Calculated properties

Task: estimate the r2SCAN result for hexagonal Al3BeHf2 [P63/mmc].
Answer: E_form -0.4 eV/atom

Q: What does PET-MAD, harmonic, on a structure that the potential relaxed and DFT didn't give for tetragonal Ge2IrLi5 [P-4m2]?
A: The minimum optical mode frequency at Γ from a machine-learning force field (MLFF, imaginary modes negative) is 79 1/cm, the highest zone-centre mode wavenumber from an ML force field neglecting LO/TO splitting is 448 1/cm, the lowest vibrational wavenumber among modes that double the unit cell (machine-learned force field, negative when imaginary) is 37 1/cm, the MLIP minimum phonon frequency ω_min (negative if imaginary, otherwise 0) is 0 1/cm, the highest phonon frequency from a machine-learned interatomic potential is 464 1/cm and the MLIP-predicted mean phonon wavenumber is 256 1/cm.

Q: What does r2SCAN give for Ca4PtAu2Pb [P4/mmm]?
A: The V/N is 24 Å³/atom.

Task: estimate the r2SCAN result for rhombohedral KNi2S3 [R-3m].
Answer: V/N 20 Å³/atom

Task: estimate the SevenNet-l3i5+D3(BJ) (machine-learned potential) result for a 2D sheet of monoclinic ClHf2PS2 [Pm] (1 layer).
Answer: cleaving energy 0.4 J/m²

Q: What does r2SCAN give for EuTiTaO6 [Cm]?
A: The computed band gap is 0.5 eV.

Task: estimate the PBE result for a 2D sheet of hexagonal Se2Ta [P63/mmc] (3 layers) (remark: doubtful: it includes the strain energy of another functional's geometry).
Answer: cleaving energy -0.1 J/m²

Task: estimate the PBE result for monoclinic Al3InP2Sb2 [Cm].
Answer: B0 58 GPa

Task: estimate the r2SCAN+U result for MnRe2O6 [C2/m] (remark: the magnetic order is undecided).
Answer: maximum on-site magnetic moment 4.15 Bohr magnetons, magnetisation μ0M 0.57 T, abs(P(EF)) 71 % and energy of the lowest non-ferromagnetic order relative to the ferromagnetic state 3 meV per magnetic atom

Q: What does r2SCAN+rVV10 give for hexagonal BiS2Tl [P63/mmc]?
A: The density is 7.43 g/cm³ and the cohesive energy is 3.26 eV/atom.

Q: What does LDA give for a sheet of WMoS2Se2 [Pm] (2 layers)?
A: The reciprocal of the direction-averaged inverse hole effective mass is 1.032 m_e.

Task: estimate the PBE result for TiWN2 [P-6m2].
Answer: V/N 10 Å³/atom

Q: What does PBEsol give for tetragonal N3Rb [P4/mmm] (+3% biaxial strain in the (100) plane)?
A: The softest optical mode frequency at q = 0 (negative if unstable) is 83.11 1/cm.

Q: What does LDA give for hexagonal InS [P63/mmc]?
A: The computed direct band gap is 0.745 eV.
Measurements on InS (β, orthorhombic) find a smallest direct gap of 2.58 eV.

Q: What does r2SCAN give for cubic Al2CuPd [Fm-3m]?
A: The V/N is 14 Å³/atom.

Task: estimate the r2SCAN result for Heusler CuRh2Sn [Fm-3m].
Answer: total magnetic moment per atom 0.0 μB per atom

Task: estimate the PBE+D3(BJ) result for a 2D sheet of rhombohedral BiSbSeTe2 [R3m] (1 layer).
Answer: cleaving energy 0.5 J/m²

Task: estimate the r2SCAN result for tetragonal C4HfZr3 [P4/mmm].
Answer: computed band gap 0.0 eV

Q: What does PBEsol+D3 give for Mg2HgSSe2 [I-4m2]?
A: The V/N is 25 Å³/atom.

Task: estimate the PBEsol result for ceria (CeO2) [Fm-3m] (+2.25% biaxial strain in the (001) plane).
Answer: reciprocal of the direction-averaged inverse hole effective mass 1.422 m_e, strain-induced change in total energy 15.18 meV/atom and mean in-plane normal stress in the tension-positive convention 8.435 GPa

Task: estimate the r2SCAN result for the (0001) surface of Pb3Te4 [R-3m].
Answer: surface energy σ 0.1 J/m²

Task: estimate the LDA result for L12 Pd3Ti [Pm-3m] (-0.8% uniaxial strain along [001]) (remark: doubtful).
Answer: average DOS within approximately ±0.2 eV of the Fermi level 0.313 states/eV per atom

Task: estimate the PBE result for Zr3Ti2Ga3 [P63/mcm].
Answer: E_form -0.5 eV/atom

Q: What does AFQMC on the volume (with the RPA's size correction and r2SCAN's curve) give for CaIrO3-type F3MgNa?
A: The equilibrium volume V0 from auxiliary-field QMC is 10.96 Å³/atom and the AFQMC bulk modulus is 67 GPa.
Measurements on it find a bulk modulus of 54 GPa (powder, high-pressure XRD equation of state extrapolated to zero pressure). Measurements on F3MgNa (Pnma) find a volume of 11.31 Å³/atom (diffraction).

Task: estimate the r2SCAN result for rhombohedral BaMg4Sb2Si [R-3m].
Answer: CBM effective mass 0.27 m_e

Task: estimate the r2SCAN result for monoclinic C4N4Na6 [C2/m].
Answer: density 2.12 g/cm³, formation energy with respect to competing phases 58 meV/atom and cohesive energy 4.36 eV/atom

Task: estimate the r2SCAN+U result for hexagonal Cl9Cs3V2 [P63/mmc] (remark: the magnetic order is undecided).
Answer: maximum on-site magnetic moment 1.71 Bohr magnetons, magnetisation μ0M 0.00 T and energy of the lowest non-ferromagnetic order relative to the ferromagnetic state -1 meV per magnetic atom

Q: What does rev-vdW-DF2 give for a 2D sheet of rhombohedral GeSb2Te4 [R3m] (1 layer)?
A: The cleaving energy is 0.4 J/m².

Task: estimate the r2SCAN, of the electrons alone, at long wavelengths result for triclinic B2F7K [P1].
Answer: linear birefringence 0.014 and real part of the refractive index 1.335

Task: estimate the r2SCAN result for rhombohedral LaLiO6Tc2 [R32].
Answer: max. AM spin splitting 0.15 eV and altermagnetic (AM) stabilisation energy ΔE = min(E_non-AM) − min(EAM) 76.0 meV per magnetic atom

Task: estimate the r2SCAN result for hexagonal Hf2InN [P63/mmc].
Answer: density 12.05 g/cm³, formation energy with respect to competing phases -27 meV/atom, cohesive energy 6.11 eV/atom and density of states at the Fermi energy 0.36 per eV per atom

Task: estimate the r2SCAN result for Gd3AuAl5 [P-62m].
Answer: E_form -0.6 eV/atom